Calculated properties

formula; space group; case; functional; remark; result; lab value
monoclinic Bi₃InMo₂O₁₂; C2/c; substitutional vanadium on the In site; DD-RSH-CAM; -; "trap level Et − Ev (+1/+2) 1.39 eV; trap depth Ec − Et (+1/+2) 3.33 eV; trap level Et − Ev (0/+1) 1.52 eV; trap depth Ec − Et (0/+1) 3.19 eV"; -
cubic ScMgPdPt; F-43m; -; r²SCAN; -; "Im ε_inter at ħω = 0.5 eV 88; Im ε_inter at ħω = 0.75 eV 58; Im ε_inter at ħω = 1 eV 20; Im ε_inter at ħω = 1.25 eV 8.8; Im ε_inter at ħω = 1.5 eV 6.4; Im ε_inter at ħω = 2 eV 7.3"; -
cubic Eu₂MnH₆; Fm-3m; -; r²SCAN; -; "E above hull 0.0 meV atom⁻¹; cohesive energy per atom 2.93 eV atom⁻¹; theoretical density 6.24 g/cm^3"; -
rhombohedral C; R-3m; -; SCAN+rVV10; -; cell volume per atom 8.9 Å^3/atom; C (Fd-3m): volume 5.67 Å³/atom (diffraction)
CuAu-I-type PtMn; -; +2.25% biaxial strain in the (110) plane; optB88-vdW; -; cell volume per atom 14.9 Å^3/atom; unstrained PtMn (P4/mmm): volume 14.66 Å³/atom (diffraction)
tetragonal ZrAu₄; I4/m; -; r²SCAN; -; "reflectance at 450 nm 52 %; reflectance at 550 nm 52 %; reflectance at 633 nm 58 %; reflectance at 650 nm 59 %"; -
Ge4P3; R-3m; -; r2SCAN+rVV10; -; "unscreened intraband plasma energy 5.52 eV; lowest principal unscreened plasma frequency 3.98 eV; energy of the lowest plasmon mode 18.47 eV; plasmonic quality factor −ε1/ε2 at 633 nm 0.26; solar absorptance of an opaque sample 29 %; visible transmittance T_vis at a film thickness of 10 nm 6 %"; -
orthorhombic CaSc₂SiN₄; Cmcm; -; r²SCAN; -; energy separation ΔE to the next valence band 0.20 eV; -
rhombohedral CdCN₂; R-3m; -; r²SCAN; -; "lowest zone-center optical phonon frequency (negative if imaginary) 197.2 cm-1; phonon thermal conductivity perpendicular to the c-axis at 300 K 6.542 W/m·K"; -
La4IrAsS2; P2/m; -; r2SCAN+rVV10; -; "arsenic electric field gradient (Vzz) -3.32 ×10²¹ V/m²; EFG asymmetry (As) 0.93; abs(CQ) for As 24.9 MHz; highest As NQR frequency 14.1 MHz"; -
trigonal ZnRe₂O₈; P-3m1; -; r2SCAN+SOC; -; "spin-splitting energy ΔE (VB) 0.00 meV; spin-splitting parameter α of the valence band 0.00 eV Å; conduction-electron spin splitting 0.00 meV; spin-splitting coefficient αCB 0.00 eV Å"; -
triclinic C₁₉H₁₁BrN₂O₃; P-1; -; r2SCAN+rVV10; -; "effective electron mass along a direction 8° from [010] 4.8 m0; electron m* at 6° relative to the a–b plane normal 18 m0; electron effective mass at 15° from the a axis 45 m0"; -
tetragonal CsK₂OCl; P4/mbm; -; optB88-vdW; -; formation energy from the elements -1.78 eV atom⁻¹; -
triclinic C₁₆H₁₂Cl₂HgN₄O₂; P-1; -; r2SCAN+SOC; -; "spin-splitting energy ΔE (VB) 0.00 meV; spin-splitting parameter α of the valence band 0.00 eV Å; conduction-electron spin splitting 0.00 meV; spin-splitting coefficient αCB 0.00 eV Å"; -
(21-30)-oriented hexagonal Nb₂Mn₃Al surface; P6₃/mmc; -; r²SCAN; -; electron work function 4.00 eV; -
Mg14TiZn; P-6m2; -; r²SCAN; -; "Ti 3d electron count per atom (filled states) 3.3; mean energy of the filled titanium 3d states measured from the Fermi level -0.86 eV; Zn 3d electron count per atom (filled states) 10; mean energy of the filled zinc 3d states measured from the Fermi level -7.35 eV"; -
(0001)-oriented hexagonal BaMg₃ surface; P6₃/mmc; 10.7 Å film; LDA; -; computed energy gap 0.00 eV; -
tetragonal SrYMg₂; P4/mmm; -; r²SCAN; -; "d ln M/d ln V -0.12; modulus of hydrostatic compression 30.1 GPa"; -
triclinic Y₄Hf₃O₁₂; P-1; -; r²SCAN; -; "density-of-states mass of conduction electrons 2.3 m0; conduction-band effective DOS at 300 K 8.6e+19 per cm³; energy difference between the first and second conduction bands 0.14 eV; hole effective mass 7.9 m0; density-of-states mass md* for holes 11 m0; 300 K effective density of valence-band states NV 9e+20 per cm³"; -
hexagonal EuMg₂; P6/mmm; -; GGA-PBEsol; -; "density of electronic states g(E) within roughly 0.4 eV on either side of the Fermi level 1.909 states/eV per atom; electron spin polarization in an energy window around EF 63.50 %; Voigt–Reuss–Hill shear modulus 18.16 GPa; Young's modulus (Voigt–Reuss–Hill average) 44.41 GPa; largest single-site spin moment (m_max) 6.989 μ_B; ν_VRH 0.223"; -
tetragonal HfCu₂Zn; P4/mmm; on the lattice of HfIr2Zn; LDA; -; density of electronic states g(E) within roughly 0.2 eV on either side of the Fermi level 0.886 states/eV per atom; -
tetragonal Ga₁₁Se₁₆; P-4m2; -; r2SCAN, for the best-conducting or the mean polarisation; -; lowest plasmon resonance energy (max-conductivity or avg. polarization) 0.80 eV; -
monoclinic La₂CoHfO₆; P2₁/c; -; r2SCAN+U; -; cell volume per atom 13.3 Å^3/atom; -
monoclinic Sn₂P₂Se₆; P2₁/c; substitutional Cl on the Se site (Cl_Se), site 4e at 0.1 0.19 0.94; r2SCAN+rVV10 with HSE06 band edges; further charges may be stable; "trap level Et − Ev (−1/+1) 0.93 eV; trap depth Ec − Et (−1/+1) 0.78 eV"; -